| compound | space group | case | measured | theory | result |
|---|---|---|---|---|---|
| Cs2CrSnCl6 | I4/mmm | - | - | r2SCAN+U+rVV10 | max. atomic moment 3.46 μ_B; magnetisation μ0M 0.00 T; energy of the lowest non-ferromagnetic order relative to the ferromagnetic state -1 meV per magnetic atom |
| Mg2SSe | R-3m | As dopant on a S site, 1 out of 8 | - | HSE06 | theoretical widest gap in the density of states around EF 2.243 eV; theoretical energy gap between occupied and unoccupied states 0.000 eV; net spin magnetisation per cell 1 μ_B; max. atomic spin moment ms 0.302 μ_B |
| TiSe | P-6m2 | - | TiSe (P63/mmc): volume 17.06 Å³/atom (diffraction) | r2SCAN+rVV10 | average volume per atom 17 Å^3/atom |
| ScPt2Sn | Fm-3m | - | - | r²SCAN | calculated density 12.98 g/cm³; decomposition energy (negative if stable) 97 meV/atom; crystal binding energy relative to isolated atoms 5.59 eV per atom; total DOS at the Fermi energy 0.47 per eV per atom |